Calculated properties

1. SnCu₂Ag(0 1 0) surface [P2₁/m], 6.5-Å-thick slab: PET-OMAD-S (machine-learned potential) γ_surf 0.9 J m⁻²
2. Zn₅Ca [P6/mmm], at the lattice parameters of YZn₅: r2SCAN D(E) averaged from about 0.2 eV below to about 0.2 eV above EF 0.311 states/eV per atom
3. SnInSeBr [P4/nmm]: r2SCAN hole effective mass in the heaviest direction 1.07 m0, splitting between the top two valence bands at the VBM 0.19 eV, minimum energy separation to the next conduction band for states near the CBM 0.55 eV, minimum VB1–VB2 splitting over states near the VBM 0.00 eV
4. NbKO₂F [P4/mmm]: r2SCAN+rVV10, from the optical spectrum Drude plasma frequency 3.68 eV
5. WTiC [R3m]: PBEsol wavenumber of the lowest-lying optical phonon at the Brillouin zone centre (negative if imaginary) 197.3 cm-1
6. chromium oxide hydroxide (CrO(OH)) [Pca2₁]: r2SCAN+rVV10 density ρ 4.55 g/cm^3, energy relative to competing phases -22 meV atom⁻¹, cohesive energy per atom 4.92 eV/atom; vs measured: CrO(OH) (bracewellite, Pnma): density = 4.286 g/cm³ (calculated from X-ray cell)
7. Ga2Sb2Te5 [R3m]: r2SCAN+rVV10 density ρ 5.89 g/cm^3, cohesive energy per atom 2.93 eV/atom
8. TiSn2S4Se2 [Cm], sheet, 1 layer: r2SCAN+rVV10 cleavage energy 0.3 J m⁻²
9. boron nitride (BN) [Fmm2]: GW (G₀W₀@PBEsol) computed lowest direct band-gap energy E_dir 6.247 eV; vs measured: BN (hexagonal (layered), P63/mmc): smallest direct gap = 6.42 eV (film, 300 K, photocurrent excitation spectroscopy)
10. Tl4BaI6 [I4/mmm]: r2SCAN+rVV10 atomic volume 40 Å³ per atom
11. GaAl₃Sb₄ [P4̄3m]: LDA GaSb–AlSb mixing energy (F4̄3m endmembers as reference) 3.309 meV atom⁻¹
12. rock-salt SrS [Fm-3m], at 8 GPa: GW (G₀W₀@LDA) computed band gap 3.7 eV; vs measured: SrS (Fm-3m) at ambient pressure: band gap = 4.1 eV
13. Bi₆Ni₂I₃ [Imm2]: r2SCAN+rVV10 current spin polarization P (majority minus minority) 0.0 %, √⟨v_F²⟩ 3.95 10⁵ m/s, min. plasma freq. over all directions 1.69 eV, ρ0λ 36.5 10⁻¹⁶ Ω m², best-axis ρλ product 25.1 10⁻¹⁶ Ω m², ρ0λ along the worst transport axis 65.5 10⁻¹⁶ Ω m²
14. AuCuPdSc [P4/nmm]: r2SCAN atomic volume 16 Å³ per atom
15. SiC [P3m1]: mBJ computed lowest direct band-gap energy E_dir 3.871 eV; vs measured: SiC (cubic, F-43m): smallest direct gap = 6.0 eV (300 K)
16. CaSb₂Se₂S₂ [R3̄m]: r2SCAN+rVV10 density ρ 4.70 g/cm^3, energy relative to competing phases 51 meV atom⁻¹, cohesive energy per atom 3.64 eV/atom